Simulation summary

Mg2PN3 (Cmc21) (under biaxial strain of -1% in the (100) plane) was studied in HSE06, where its theoretical smallest direct gap equals 5.834 eV. InAlB2As4 (Pmm2) was studied in r2SCANh, where its theoretical smallest direct gap equals 0.953 eV. V4Co4SiGe3 (P-43m) (under 4 GPa) was studied in revM11, where its theoretical smallest direct gap equals 6.396 eV. Measurements on unstrained SiO2 (P42/mnm) find an optical gap of 8.75 eV (single crystal, 290 K, optical absorption threshold). beta-cristobalite SiO2 (I-42d) (strained +1.5% in shear between [110] and [001]) was studied in GW (G0W0@PBEsol), where its theoretical smallest direct gap equals 8.833 eV. LiH (R3m) was studied in TPSSh, where its theoretical smallest direct gap equals 4.310 eV. A (100) slab of ordered Mg0.5Zn0.5Se (Pmn21) (4.1 Å thick film) was studied in HSE06, where its theoretical smallest direct gap equals 3.753 eV. As measured, unstrained GeO2 (rutile, P42/mnm) has a band gap of 4.68 eV (10 K, optical absorption). Within GLLB-SC, rutile GeO2 (P42/mnm) (+2% biaxial strain in the (110) plane) is found to have a theoretical smallest direct gap of 2.978 eV. Within r2SCAN, CuInAl3GaO8 (R3m) (under biaxial strain of -1.5% in the (0001) plane, other dimensions fixed) is found to have a theoretical smallest direct gap of 0.376 eV. As measured, unstrained CdZnSe2 (alloy, F-43m) has a band gap of 2.1 eV (experimental value quoted from Adachi's 2009 compilation). CdZnSe2 (P-4m2) (+1% biaxial strain in the (001) plane) was studied in r2SCAN0, where its theoretical smallest direct gap equals 2.760 eV. MgC2 (P42/mnm) (under biaxial strain of +1.6% in the (110) plane) was studied in LDA, where its theoretical smallest direct gap equals 2.749 eV. As measured, BaHfN2 (P4/nmm) has a smallest direct gap of 2.18 eV (298 K, diffuse reflectance). Within DD-RSH-CAM, BaHfN2 (P4/nmm) is found to have a theoretical smallest direct gap of 2.530 eV. In experiments on Li2PtO3 (C2/m) at ambient pressure, the band gap is 2.3 eV (UV-visible reflectance). Li2PtO3 (C2/m) (under 5 GPa) was studied in PBEsol, where its theoretical smallest direct gap equals 2.055 eV. Within HSE06+D3, a sheet of Mg2Al2S2Se3 (P-3m1) (1 layer) is found to have a theoretical smallest direct gap of 2.578 eV. Within PBEsol+D3(BJ), Cd3SbCl3 (Pm) is found to have a theoretical smallest direct gap of 0.588 eV. BaLaPSe (R3m) was studied in PBEsol, where its theoretical smallest direct gap equals 0.815 eV. Mg4Sn3S7 (Imm2) (under 0.5 GPa) was studied in LDA, where its theoretical smallest direct gap equals 0.615 eV.